Calculated properties

Crystal & Space group & System & measured & Functional & Electronic heat capacity coefficient γ [mJ/(mol K²)] \\
\hline
orthorhombic CaVO3 & Pnma & at 8 GPa & CaVO3 (Pnma): Sommerfeld coefficient = 9.25 mJ/(mol K²) (below 20 K, by heat-pulse calorimetry, on a polycrystal) & PBEsol+DMFT & 8.940 \\
Ru2IrO6 & P-3m1, trigonal & (0001) plane strained biaxially by -1.6% & - & PBEsol+DMFT & 10.620 \\
YNi2B2 & Fddd, orthorhombic & -2% uniaxial deformation along [001] & - & PBEsol+DMFT & 5.865 \\
FeCr2S4 & C2/m, monoclinic & -2.4% biaxial strain in (001), no Poisson relaxation & - & PBEsol+DMFT & 15.932 \\
MgIrNiGa & I-4m2 & - & - & PBEsol+DMFT & 5.028 \\
TiCo2Cu & P4/mmm, tetragonal & - & - & PBEsol+DMFT & 26.288 \\
Ti4Co2AuIn4 & P2/m, monoclinic & - & - & PBEsol+DMFT & 22.46 \\
tetragonal SrCuO2 & - & uniaxial ε_[100] = +2.25%, ε_⊥ = 0 & - & PBEsol+DMFT & 2.640 \\
Ti2Sn & P6_3/mmc, hexagonal & - & - & PBEsol+DMFT & 1.656 \\
HfRhCoGa & F-43m, cubic & shear strain of +3.6% between the [110] and [001] directions & - & PBEsol+DMFT & 20.540 \\
Ru2O3 & Cmcm, orthorhombic & at the lattice parameters of Fe2O3 & - & PBEsol+DMFT & 25.440 \\
NbRhCoGa & F-43m & (110) surface, 6.4 Å film & - & PBEsol+DMFT & 11.732 \\